DFT results

With DFT-PBEsol, we obtain for FeRuSi2 in P4/mmm a direction-averaged CLTE at 300 K of 8.699 ppm/K, a Grüneisen parameter at 300 K of 2.162, a heat capacity at constant pressure (300 K) of 88.68 J/(mol K) and a S(298.15 K) of 89.56 J/(mol K).

With PET-OMAD-S (machine-learned potential), we obtain for ordered Ta0.25Nb0.75As in C2 a direction-averaged CLTE at 300 K of 7.237 ppm/K, a Grüneisen parameter at 300 K of 1.544, a heat capacity at constant pressure (300 K) of 46.62 J/(mol K) and a S(298.15 K) of 58.70 J/(mol K).

Measurements on AgBr (Fm-3m) find a linear thermal expansion coefficient of 33.8 10⁻⁶/K (cubic), a Grüneisen parameter of 2.28 (derived from expansion, compressibility and heat capacity), a heat capacity of 52.38 J/(mol K) (cubic) and a standard entropy of 107 J/(mol K) (cubic, 298 K). Calculations on rock-salt silver monobromide (AgBr) with DFT-PBEsol yield a direction-averaged CLTE at 300 K of 27.18 ppm/K, a Grüneisen parameter at 300 K of 2.406, a heat capacity at constant pressure (300 K) of 52.10 J/(mol K) and a S(298.15 K) of 103.32 J/(mol K).

With DFT-PBEsol, we obtain for VMoIr6 in Fm-3m a direction-averaged CLTE at 300 K of 6.529 ppm/K, a Grüneisen parameter at 300 K of 2.485, a heat capacity at constant pressure (300 K) of 196.16 J/(mol K) and a S(298.15 K) of 266.72 J/(mol K).

With PET-OMAD-S (machine-learned potential), we obtain for LuInSi2O7 in C2 a direction-averaged CLTE at 300 K of -0.838 ppm/K, a Grüneisen parameter at 300 K of -0.150, a heat capacity at constant pressure (300 K) of 192.7 J/(mol K) and a S(298.15 K) of 199.0 J/(mol K).

With PET-OMAD-S (machine-learned potential), we obtain for B2 ScAg in Pm-3m a direction-averaged CLTE at 300 K of 15.12 ppm/K, a Grüneisen parameter at 300 K of 1.878, a heat capacity at constant pressure (300 K) of 49.26 J/(mol K) and a S(298.15 K) of 81.38 J/(mol K).

When LaP (Fm-3m) is measured, the heat capacity is 44.36 J/(mol K) (single crystal, 300 K, relaxation calorimetry). Calculations on rock-salt lanthanum monophosphide (LaP) with DFT-PBEsol yield a direction-averaged CLTE at 300 K of 9.002 ppm/K, a Grüneisen parameter at 300 K of 1.442, a heat capacity at constant pressure (300 K) of 47.54 J/(mol K) and a S(298.15 K) of 66.26 J/(mol K).

In the lab, SrO2 (I4/mmm) shows a heat capacity of 16.5 cal/(mol K) (298.15 K) and a standard entropy of 62 J/(mol K) (298 K). Calculations on strontium dioxide (SrO2) in C2/c with DFT-PBEsol yield a direction-averaged CLTE at 300 K of 9.637 ppm/K, a Grüneisen parameter at 300 K of 0.879, a heat capacity at constant pressure (300 K) of 63.12 J/(mol K) and a S(298.15 K) of 75.72 J/(mol K).

In experiments on CsI (Pm-3m), the linear thermal expansion coefficient is 50 10⁻⁶/K (298 to 323 K), the Grüneisen parameter is 2 (expansion), the heat capacity is 52.8 J/(mol K) (298 K) and the standard entropy is 123.1 J/(mol K) (298 K). With DFT-PBEsol, we obtain for CsCl-type caesium iodide (CsI) a direction-averaged CLTE at 300 K of 50.59 ppm/K, a Grüneisen parameter at 300 K of 2.163, a heat capacity at constant pressure (300 K) of 54.52 J/(mol K) and a S(298.15 K) of 123.06 J/(mol K).

Calculations on CaSn3Se4 in Pm-3m with DFT-PBEsol yield a direction-averaged CLTE at 300 K of 22.89 ppm/K, a Grüneisen parameter at 300 K of 2.494, a heat capacity at constant pressure (300 K) of 204.96 J/(mol K) and a S(298.15 K) of 358.64 J/(mol K).

In the lab, SrO (Fm-3m) shows a linear thermal expansion coefficient of 13.7 10⁻⁶/K (295 K, compiled room-temperature measurements), a Grüneisen parameter of 1.733 (rock salt, 296 K, thermodynamic, from expansion, bulk modulus and heat capacity), a heat capacity of 10.77 cal/(mol K) (298 K) and a standard entropy of 54.4 J/(mol K) (298 K). With DFT-PBEsol, we obtain for rock-salt SrO in Fm-3m a direction-averaged CLTE at 300 K of 12.82 ppm/K, a Grüneisen parameter at 300 K of 1.634, a heat capacity at constant pressure (300 K) of 45.80 J/(mol K) and a S(298.15 K) of 55.04 J/(mol K).

With PET-OMAD-S (machine-learned potential), we obtain for LuInP2O8 in I-4m2 a direction-averaged CLTE at 300 K of 6.754 ppm/K, a linear thermal expansion coefficient perpendicular to the c axis at 300 K of 5.756 ppm/K, a linear expansion coefficient α∥c at 300 K of 8.751 ppm/K, a Grüneisen parameter at 300 K of 0.872, a heat capacity at constant pressure (300 K) of 207.2 J/(mol K) and a S(298.15 K) of 213.0 J/(mol K).

With PET-OMAD-S (machine-learned potential), we obtain for Co2Al3Si in Pn-3m a direction-averaged CLTE at 300 K of 15.96 ppm/K, a Grüneisen parameter at 300 K of 2.518, a heat capacity at constant pressure (300 K) of 136.56 J/(mol K) and a S(298.15 K) of 141.48 J/(mol K).

With DFT-PBEsol, we obtain for Cr3Si-type Nb3Rh a direction-averaged CLTE at 300 K of 5.682 ppm/K, a Grüneisen parameter at 300 K of 1.552, a heat capacity at constant pressure (300 K) of 97.64 J/(mol K) and a S(298.15 K) of 133.40 J/(mol K).

Experimentally, Na (Im-3m) has a Grüneisen parameter of 1.25 (298 K, from thermal expansion data) and a standard entropy of 12.2 cal/(mol K) (298 K, heat capacity integration). Experimentally, Na (bcc, Im-3m) has a heat capacity of 28.24 J/(mol K) (298 K). Experimentally, Na (phase not stated) has a linear thermal expansion coefficient of 71 10⁻⁶/K (mean value, solid below melting point). With DFT-PBEsol, we obtain for hexagonal close-packed elemental sodium (Na) a direction-averaged CLTE at 300 K of 52.06 ppm/K, a Grüneisen parameter at 300 K of 1.100, a heat capacity at constant pressure (300 K) of 26.14 J/(mol K) and a S(298.15 K) of 48.04 J/(mol K).

Calculations on BaSr2SnO in P4/mmm with DFT (r2SCAN) yield a direction-averaged CLTE at 300 K of 15.53 ppm/K, a Grüneisen parameter at 300 K of 1.562, a heat capacity at constant pressure (300 K) of 122.20 J/(mol K) and a S(298.15 K) of 209.25 J/(mol K).

Calculations on chalcopyrite CuAlSe2 in I-42d with PET-OMAD-S (machine-learned potential) yield a direction-averaged CLTE at 300 K of 6.870 ppm/K, a Grüneisen parameter at 300 K of 0.806, a heat capacity at constant pressure (300 K) of 92.48 J/(mol K) and a S(298.15 K) of 136.96 J/(mol K).

Calculations on rock-salt tin monoarsenide (SnAs) in Fm-3m (at 1 GPa) with DFT-PBEsol yield a direction-averaged CLTE at 300 K of 14.61 ppm/K, a Grüneisen parameter at 300 K of 1.946, a heat capacity at constant pressure (300 K) of 50.30 J/(mol K) and a S(298.15 K) of 83.84 J/(mol K).

With PET-OMAD-S (machine-learned potential), we obtain for α-silver gallate (AgGaO2) in R-3m a direction-averaged CLTE at 300 K of 8.367 ppm/K, a Grüneisen parameter at 300 K of 1.290, a heat capacity at constant pressure (300 K) of 81.04 J/(mol K) and a S(298.15 K) of 90.80 J/(mol K).

With DFT-PBEsol, we obtain for Hf3SiO8 in Immm a direction-averaged CLTE at 300 K of 4.264 ppm/K, a Grüneisen parameter at 300 K of 1.075, a heat capacity at constant pressure (300 K) of 221.3 J/(mol K) and a S(298.15 K) of 214.8 J/(mol K).

With DFT (r2SCAN), we obtain for strontium disilicide (SrSi2) in P-3m1 a direction-averaged CLTE at 300 K of 10.64 ppm/K, a Grüneisen parameter at 300 K of 1.146, a heat capacity at constant pressure (300 K) of 68.31 J/(mol K) and a S(298.15 K) of 85.74 J/(mol K).

With DFT-PBEsol, we obtain for silicon ditelluride (SiTe2) in I-42d a direction-averaged CLTE at 300 K of 10.14 ppm/K, a Grüneisen parameter at 300 K of 0.419, a heat capacity at constant pressure (300 K) of 69.42 J/(mol K) and a S(298.15 K) of 123.45 J/(mol K).

Calculations on rock-salt tin monophosphide (SnP) in Fm-3m with DFT-PBEsol yield a direction-averaged CLTE at 300 K of 14.88 ppm/K, a Grüneisen parameter at 300 K of 1.973, a heat capacity at constant pressure (300 K) of 49.14 J/(mol K) and a S(298.15 K) of 70.30 J/(mol K).

With DFT (r2SCAN), we obtain for strontium carbodiimide (SrCN2) in C2/m a direction-averaged CLTE at 300 K of 7.981 ppm/K, a Grüneisen parameter at 300 K of 0.849, a heat capacity at constant pressure (300 K) of 70.40 J/(mol K) and a S(298.15 K) of 85.52 J/(mol K).